Calculated properties

InAlP2 [P-4m2, #115], magnesium atom occupying an indium lattice site, in the growth that favours it most | r2SCAN with HSE06 band edges | E_form (E_F at midgap): 0.31 eV
PdAs [Pnma, #62] | r2SCAN | lightness (L*): 84 | colour parameter a*: -1 | b* (CIELAB color): 8 | C*_ab: 8
interface between VPt2 and α-Ga2O3(0001) | r2SCAN | energy per unit interface area: 1.76 J/m2
Cu3Ni3Sn2 [Fmmm, #69] | PBEsol | lowest zone-centre optic mode frequency (negative when imaginary): 61.43 cm^-1
Zn8TeSe7 [F-43m, #216], fluorine atom occupying a selenium lattice site, site 24g at 0.5 0.25 0.25, in the growth that favours it most | r2SCAN with HSE06 band edges | ΔE_f(q = +1) with the Fermi energy at the VBM: -0.14 eV | ΔE_f(q = -1) with the Fermi energy at the VBM: 3.21 eV
Ba6GeO2 [C2/m] | r2SCAN+rVV10 (remark: elastically unstable) | crystallographic density D_x: 4.52 g cm⁻³
Cs6Au4BrCl [I4/mmm] | PET-MAD-S 1.6 (machine-learned potential) | polycrystalline transverse sound velocity: 1.149 km/s | Debye characteristic temperature from elastic data: 112.5 K
FeCo2Ga [Fm-3m, #225] | PET-OMat-S (machine-learned potential) | atomic volume: 11.7 A^3/atom; vs measured: volume 11.80 Å³/atom (diffraction)
UAs2 [Pnma], +3.6% biaxial strain in the (100) plane, other dimensions held | HSE06 | electronic density of states near the Fermi level (within about 0.4 eV): 0.114 states/eV per atom | spin polarization P close to the Fermi level: 36.70 % | largest on-site spin moment: 1.939 μ_B; vs measured: unstrained UAs2 (P4/nmm): ordered moment 1.6 μB (for U, 4.2 K)
MoAu [Pmmn], on the lattice of TaAu | PBEsol | electronic density of states near the Fermi level (within about 0.2 eV): 0.817 states/eV per atom
Al4CO4 [Cmc21, #36], electrons in the conduction band | r2SCAN + SOC | S (900 K, doping 1e+18 cm⁻³): -519 μV/K | S (900 K, doping 1e+19 cm⁻³): -322 μV/K | S (900 K, doping 1e+20 cm⁻³): -144 μV/K
Ca2ZnAs2 [Cmc21, #36] | DD-r2SCANH | calculated band-gap energy: 1.77 eV
Cd3BeS4 [I-42m, #121] | r2SCAN, of the electrons alone, at long wavelengths | birefringence Δn: 0.021 | n: 2.330
Sc4CSeS2 [P2/m, #10] | HSE06 | calculated band-gap energy: 0.00 eV
NiO [Fm-3m] | PBE+U | orientation-averaged shear modulus G: 94.6 GPa | E_iso: 242 GPa | isotropic transverse contraction ratio: 0.278 | C11: 326 GPa | C12: 109 GPa | C13: 109 GPa; vs measured: shear modulus 84 GPa (298 K, fully dense), Young's modulus 220 GPa (298 K, fully dense), Poisson's ratio 0.28 (single crystal, 298 K), C11 271 GPa (298 K, ultrasonic), C12 125 GPa (NaCl-type, 296 K)
Zr6Bi2Te [Amm2, #38] | r2SCAN (remark: metallic, and in good metals electrons carry most of the heat) | ratio of bulk to shear moduli (K/G): 2.66 | v_l: 4.36 km/s | shear wave velocity: 2.18 km/s | mean sound speed: 2.44 km/s | Debye temperature (Θ_D): 254 K | minimal lattice thermal conductivity (k_min): 0.59 W m-1 K-1